| crystal | symmetry | case | method | result | experiment |
|---|---|---|---|---|---|
| Ba₂MgSi | No. 123 | - | r2SCAN meta-GGA | mean atomic volume 37.1 Å3/atom | - |
| YHgTlPb | No. 123 | - | r2SCAN meta-GGA | E_f -0.37 eV atom⁻¹ | - |
| Si in Ge(001) at +1% strain under Sb at Δμ = −0.05 eV | - | - | VASP (PBE) | surface energy γ 0.262 J/m²; chemical potential for surface clearing -0.641 eV; separation from the nearest phase boundary 0.59 eV; energy change on segregation 0.0556 eV | - |
| Pt2AuGa | P4/mmm | - | r2SCAN meta-GGA | mean atomic volume 15.5 Å3/atom | - |
| B1 NaBr | - | - | DFT (PBEsol) | Poisson's ratio (Voigt–Reuss–Hill average) 0.263; vL (polycrystal) 3.400 km s⁻¹; transverse elastic wave velocity in the polycrystal 1.929 km s⁻¹; Debye temperature ΘD from the average sound velocity 215.4 K | Poisson's ratio 0.27 (single crystal, 300 K, isotropic average of handbook single-crystal elastic constants), longitudinal speed of sound 3.33 km/s (298 K), transverse speed of sound 1.928 km/s (rock salt, 298 K, Hill average of single-crystal elastic constants, ultrasonic pulse), Debye temperature 225 K (cubic, single crystal) |
| Ca2N | R-3m | (11-20) surface, 3.6 Å film | DFT (PBE) | average distance from each atom to its closest neighbor 2.203 Å; film thickness (nucleus to nucleus) 1.889 Å; minimum distance between any two atoms 2.203 Å | - |
| Sr₃Mn₅As₄Se₂ | No. 8 | - | r2SCAN+rVV10 | total magnetic moment per atom 0.36 Bohr magnetons per atom | - |
| B₃P₂N | No. 44 | - | mBJ | hole effective mass (harmonic mean over directions) 0.335 mₑ | - |
| Ga₃O₃(PO₄) | No. 160 | - | DFT (PBE) | calculated bandgap energy 3.11 eV | - |
| rutile GeO2 | P42/mnm | started as Pnnm | DFT (PBEsol) | theoretical density 6.135 g/cm^3; average distance from each atom to its closest neighbor 1.885 Å; unit cell dimension a 4.430 Å; lattice parameter c 2.886 Å; minimum nearest-neighbour distance for Ge 1.885 Å | density 6.239 g/cm³ (tetragonal, 298 K), a = 4.396 Å (298 K, X-ray powder diffraction) |
| CsRbPtAs2 | Cmcm | - | HSE06 hybrid DFT | calculated bandgap energy 1.56 eV | - |
| Sb2TeSe2 | Pm | - | rev-vdW-DF2 | mean atomic volume 30.2 Å3/atom | Sb2TeSe2 (R3m): volume 28.79 Å³/atom (diffraction) |
| NaC₉ | No. 65 | - | r2SCAN+rVV10 | energy relative to competing phases 34 meV atom⁻¹; DOS at EF 0.20 per eV per atom | - |
| LiCaP | No. 62 | - | r2SCAN+rVV10 | effective mass of the large electron polaron 0.613 mₑ; Fröhlich polaron coupling constant αe of conduction-band electrons 1.12; binding energy of the large electron polaron 46.3 meV; hole Fröhlich coupling constant α 0.94; large hole polaron binding energy 39.0 meV; average energy of the polar LO modes 41 meV | - |
| B2 PdCu | No. 221 | -1% uniaxial strain along [110] | MACE-MPA-0 (machine-learned potential) | lowest zone-center optical phonon frequency (negative if imaginary) 193.7 cm^-1 | - |
| Mg₅ZnO₆ | No. 115 | - | PBE+D3(BJ) | ΔH_mix relative to MgO (Pm3̄n) and ZnO (Pm3̄n) -3.538 meV atom⁻¹ | - |
| hcp Mg | No. 194 | +4.5% biaxial strain in the (10-10) plane, other dimensions held | PBE+rVV10L | lowest zone-center optical phonon frequency (negative if imaginary) 105.2 cm^-1 | - |
| HfSn(PO4)2 | P1 | - | DFT (PBE) | total magnetic moment per atom 0.00 Bohr magnetons per atom | - |
| Rb₂PtCl₄ | No. 123 | compare: mixture | LDA against the same mixture | LDA decomposition energy (compound minus competing-phase mixture) 28 meV atom⁻¹ | - |
| L12 ScAl₃ | No. 221 | -4.5% biaxial strain in the (110) plane | revPBE | calculated bandgap energy 0.00 eV | - |
| Ni2SeTe | R3m | sheet, 4 layers | PBE+D3(BJ) | cleavage energy Ecl 0.80 J/m² | - |
| HgZn₂S₃ | No. 119 | - | Stillinger-Weber (force field) | lowest zone-center optical phonon frequency (negative if imaginary) 67.69 cm^-1 | - |
| ScAlN₂ | No. 160 | +0.5% uniaxial strain along [1-100] | PBEsol on HSE06 bands+SOC | direction-averaged μe at room temperature 36.94 cm2/V·s; electron mobility μe in the loading direction at room temperature 26.55 cm2/V·s; electron mobility μe at room temperature averaged over directions normal to the stress axis 42.13 cm2/V·s | - |
| RbLiSnO₂ | No. 12 | - | r2SCAN meta-GGA | hole effective mass in the heaviest direction 4.15 mₑ; energy separation to the next band at the valence band maximum 0.43 eV; smallest splitting between the lowest and next conduction bands near the conduction band minimum 0.97 eV; minimum splitting between the top two valence bands near the VBM 0.11 eV; ⟨mh*⟩ parallel to the layers (r²SCAN) 3.10 mₑ | - |